DFT results

| compound | space group | case | method | remark | result | experiment |
|---|---|---|---|---|---|---|
| kesterite CZTS | - | Mg at the Cu position (MgCu), growth environment most conducive to this defect, lattice site 2c (0, 0.5, 0.25) | r2SCAN with HSE06 band edges | further charges may be stable | defect formation energy ΔH_D,q (q = +1, E_F = E_V) -0.12 eV; defect formation energy ΔH_D,q (q = 0, E_F = E_V) 1.17 eV | - |
| La4Rh3 on CdTe(001) | - | - | DFT (r2SCAN) | - | interfacial energy -1.05 J/m2 | - |
| Zr3Au3Zn3Al2Ga | P-1 | - | PET-OMat-S (machine-learned potential) | - | volume per atom 17.7 A^3/atom | - |
| ZrHfZn₄ | F4̄3m, no. 216 | lattice fixed to that of ZrTiZn₄ | DFT (r2SCAN) | - | density of states N(E) averaged over approximately E_F ± 0.2 eV 1.136 states/eV per atom | - |
| lithium calcium silicate | I4̄2m, no. 121 | calculated at 300 K | DFT (r2SCAN) | - | κ_L along a 8.9 W/m-K; lattice thermal conductivity along [010] 8.9 W/m-K; phonon thermal conductivity parallel to c 5.9 W/m-K | - |
| gold | Fm3̄m, no. 225 | ε_[110] = +1%, uniaxial | WC | - | volume per atom 17.2 A^3/atom | unstrained Au (Fm-3m): volume 16.96 Å³/atom (diffraction) |
| SrMnTiN₃ | C2/m, no. 12 | - | DFT (r2SCAN) | - | maximum magnetic moment on an individual atom 3.07 Bohr magnetons; magnetization 0.00 T; ferromagnetic stabilization energy relative to the lowest competing magnetic order -80.8 meV per magnetic atom | - |
| Ba₂Zr₃O₈ | C2/m, no. 12 | (110) face, 17.2 Å thick film | DFT (LDA) | doubtful: it includes the strain energy of another functional's geometry | specific surface energy 0.98 J/m2 | - |
| Ta₃Mo₂B₆ | Cmmm, no. 65 | - | DFT (r2SCAN) | - | electronic density of states at the Fermi level N(E_F) 0.37 per eV per atom | - |
| Sr₂Au₃ | Immm, no. 71 | - | DFT (r2SCAN) | - | nearest-neighbour spacing d(Au–Au) 2.86 Å; shortest Sr–Au bond length 3.17 Å | - |
| NaW₆CCl₁₈ | P1, no. 1 | - | r2SCAN+U+rVV10 | - | C44 10.4 GPa; C55 10.3 GPa; C66 10.7 GPa; C14 -0.1 GPa; C15 0.3 GPa; C16 0.0 GPa | - |
| Ag₂TeSe₂S | Cc, no. 9 | - | r2SCAN+rVV10 and r2SCAN | - | C44 14.1 GPa; C55 9.6 GPa; C66 13.5 GPa; C15 5.0 GPa; C25 12.1 GPa; C35 13.1 GPa | - |
| Co₂₁Ga₁.₅Cr₀.₅B₆ | Fm3̄m, no. 225 | random solid solution | DFT (r2SCAN) | - | site-averaged size of the atomic-sphere spin moment on cobalt 1.38 Bohr magnetons; site-averaged size of the atomic-sphere spin moment on chromium 2.43 Bohr magnetons; site-averaged size of the atomic-sphere spin moment on boron 0.09 Bohr magnetons | - |
| Sr2ZnMoO6 | P21/c | - | DFT (r2SCAN) | - | electron effective mass along b 1.9 m₀; m_e* at 4° from a 2.1 m₀; electron effective mass in a direction tilted 4 degrees from the perpendicular to the ab plane 2.5 m₀ | - |
| V₂Rh₅Pt₅ | C2/m, no. 12 | - | DFT (r2SCAN) | - | volume per atom 14.2 A^3/atom | - |
| amorphous Mo₀.₆₈Ni₀.₁₈P₀.₁₄ alloy | - | - | DFT (r2SCAN) | a learned potential made the glass | mass density 9.25 g/cm³ | - |